Computed values

Compound & Symmetry & Case & Theory & Remark & Result & measured \\
\hline
wolframite-structured MgWO$_4$(010)/Pt(111) interface & - & - & r2SCAN+rVV10 & this method failed a lab check: a work of adhesion's change between two substrates & interface separation energy 0.720 J m⁻²; min(W$_{sep}$, 2γ_metal) 0.723 J m⁻²; Young contact angle θ$_Y$ 131 deg & - \\
TeO2 & C2/c & +1.5% shear strain between [100] and [010] & rev-vdW-DF2 & - & hole effective mass (harmonic mean over directions) 1.047 m₀; ΔE vs. the undeformed cell 0.269 meV per atom; shear stress component 0.286 GPa & - \\
tetragonal LiEu(SO$_4$)$_2$ & P-4n2 & - & DFT-HSE06 & - & calculated min. direct gap 2.81 eV & - \\
monoclinic BaSr$_4$O$_5$ & C2/m & - & DFT-PBEsol & doubtful & electron effective mass 0.51 m₀ & - \\
tetragonal Ba$_2$In$_3$Ga$_4$Sn & P-4m2 & 119Sn Mössbauer spectrum & DFT-r2SCAN & - & δ$_{IS}$ (Sn, rel. to CaSnO$_3$ or SnO$_2$) 2.37 mm/s; tin quadrupole splitting Δ 1.24 mm/s; principal EFG component V$_{zz}$ at the Sn site -15.0 ×10²¹ V/m²; EFG asymmetry parameter η at the Sn site 0.00 & - \\
ZnS2O6F2 & P-3 & at 300 K & r2SCAN+rVV10 & - & upper cut-off frequency enclosing 50% of the integrated spectral thermal conductivity κ(ω) for 100 nm grains 57 cm^-1; upper cut-off frequency enclosing 90% of the integrated spectral thermal conductivity κ(ω) for 100 nm grains 154 cm^-1 & - \\
tetragonal Ti$_3$Ni$_4$Sb$_4$ & I-42m & - & HSE06 with spin–orbit coupling & - & σ/τ (undoped, 600 K) 0.0042 ×10¹⁸ per Ω m s; σ/τ (undoped, 900 K) 0.11 ×10¹⁸ per Ω m s & - \\
monoclinic Sn(SO$_3$)$_2$ & P2$_1$/c & - & DFT-r2SCAN & - & isochoric specific heat capacity (298 K) 0.553 J g⁻¹ K⁻¹ & - \\
NpBe13 & Fm-3c & (100) surface, ending in half a plane of Np over 2 Be & DFT-r2SCAN & - & outward relaxation of surface Np atoms relative to the slab center 0.01 Å & - \\
rhombohedral TlBiSe$_2$ & R-3m & at 300 K & r2SCAN+rVV10 & - & lattice thermal conductivity 1.1 W/(m·K); isotopically pure κ$_{ph}$ 1.1 W/(m·K); lattice thermal conductivity at a grain size of 100 nm 0.92 W/(m·K); lattice thermal diffusivity 0.79 mm²/s; C$_V$ per unit volume 1.38 MJ/(m³ K); specific-heat-weighted anharmonic phonon linewidth in percent of frequency 6.4 & thermal conductivity = 1.1 W/(m K) (300 K, less the electrons' part) \\
Pd2SnS3 & P-3m1 & - & DFT-r2SCAN & - & calculated E$_g$ (with SOC) 0.00 eV & - \\
tetragonal CaFeO$_2$ & P-42$_1$m & (102) facet & DFT-r2SCAN & - & surface energy 1.04 J m⁻² & - \\